Computed values

compound & space group & system & functional & result & expt. \\
\hline
InRu2W & Fm-3m & - & DFT (PBEsol) & lowest optical phonon at the zone centre (negative if imaginary) 92.66 cm⁻¹ & - \\
TiAgAl2 & P4/mmm & - & r2SCAN meta-GGA & lowest optical phonon at the zone centre (negative if imaginary) 150.0 cm⁻¹ & - \\
PtRuTa2 & I4/mmm & - & DFT (PBEsol) & lowest optical phonon at the zone centre (negative if imaginary) 111.3 cm⁻¹; resistivity from phonons at 300 K (in the basal plane) 14.49 μΩ cm; resistivity from phonons at 300 K (along c) 22.81 μΩ cm; electron-phonon coupling constant λ 0.610; electrons' mean free path at 300 K 6.466 nm & - \\
CuH & P63mc & - & DFT (PBEsol) & lowest optical phonon at the zone centre (negative if imaginary) 92.42 cm⁻¹ & - \\
In2AlAs2Sb & I-4m2 & - & DFT (PBEsol) & lowest optical phonon at the zone centre (negative if imaginary) 38.30 cm⁻¹ & - \\
GeO4Pb & Cmmm & - & DFT-LDA & lowest optical phonon at the zone centre (negative if imaginary) 44.68 cm⁻¹ & - \\
NbAl & P-3m1 & - & SevenNet-l3i5 (machine-learned potential) & lowest optical phonon at the zone centre (negative if imaginary) 22.74 cm⁻¹ & - \\
GeO4Zr & Cmmm & - & DFT-LDA & lowest optical phonon at the zone centre (negative if imaginary) 117.3 cm⁻¹; mean electronic relative permittivity 4.864; long-wavelength refractive index (mean over directions) 2.205 & - \\
RbN2 & I4/mmm & - & MACE-MPA-0 (machine-learned potential) & lowest optical phonon at the zone centre (negative if imaginary) 126.8 cm⁻¹ & - \\
zinc-blende GaAs & F-43m & -1.2% uniaxial strain along [110] & DFT (PBEsol) & lowest optical phonon at the zone centre (negative if imaginary) 264.0 cm⁻¹ & - \\
marcasite-type iron diselenide & Pnnm & -2.4% biaxial strain parallel to (100) & DFT (PBEsol) & lowest optical phonon at the zone centre (negative if imaginary) 148.2 cm⁻¹; mean lattice thermal conductivity at 300 K 35.43 W/(m K); mean lattice thermal conductivity at 300 K with a single isotope of each element 42.01 W/(m K) & unstrained FeSe2 (Pnnm): thermal conductivity = 7.96 W/(m K) (polycrystal, 99.7% dense, 300 K, less the electrons' part, laser flash) \\
CuLi3 & Pm-3m & - & DFT (PBEsol) & lowest optical phonon at the zone centre (negative if imaginary) 192.8 cm⁻¹; electron-phonon coupling constant λ 0.437; electrons' mean free path at 300 K 8.277 nm & - \\
C2TaV & P-6m2 & - & SevenNet-l3i5 (machine-learned potential) & lowest optical phonon at the zone centre (negative if imaginary) 140.0 cm⁻¹ & - \\
Al3CuNi & P3m1 & - & EAM (force field) & lowest optical phonon at the zone centre (negative if imaginary) 108.4 cm⁻¹ & - \\
CrV3 & Fm-3m & - & DFT (PBEsol) & lowest optical phonon at the zone centre (negative if imaginary) 252.8 cm⁻¹ & - \\
AlBGa2N4 & P-42m & - & DFT (PBEsol) & lowest optical phonon at the zone centre (negative if imaginary) 199.1 cm⁻¹; mean electronic relative permittivity 5.522; long-wavelength refractive index (mean over directions) 2.350; birefringence (extraordinary less ordinary index) 0.031 & - \\